Q: What does DFT (PBEsol) give for MgIn2Te (I4/mmm)?
A: The average volume per atom is 27 Å^3/atom.

Q: What does PET-OMat-S+D3(BJ) (machine-learned potential) give for a freestanding sheet of Mo2S3Te (Cm) (number of layers: 2)?
A: The cleavage energy is 0.5 J m⁻².

Task: estimate the r2SCAN+rVV10 result for Rb2SnO2 (P212121).
Answer: average volume per atom 24 Å^3/atom
In the lab, it shows a volume of 24.10 Å³/atom (diffraction).

Q: What does PET-MAD-S 1.6 (machine-learned potential) give for vacancy-ordered double perovskite Cs2WCl6?
A: The ΔE_f is -1.6 eV atom⁻¹.
In experiments on it, the formation enthalpy is -1446 kJ/mol (298 K, combustion calorimetry).

Q: What does DFT (r2SCAN) give for NbCoB2 (Pnma)?
A: The average volume per atom is 10 Å^3/atom.
Experiment gives it a volume of 9.72 Å³/atom (diffraction).

Task: estimate the PBE+D3(BJ) result for a freestanding sheet of SnSSe (double layer, interlayer rotation 180°, S at the Se top site).
Answer: binding energy per unit area between the two layers 0.192 J m⁻²

Q: What does PET-OMat-S (machine-learned potential) give for CdAs2 (I4122) (under biaxial strain of -2.4% in the (001) plane, other dimensions fixed)?
A: The E_strained − E_unstrained is 6.546 meV per atom and the avg. in-plane stress (+ = tension) is -1.772 GPa.

Q: What does DFT (r2SCAN) give for Rh2SiTe2 (P-3m1)?
A: The ΔE_f is -0.4 eV atom⁻¹.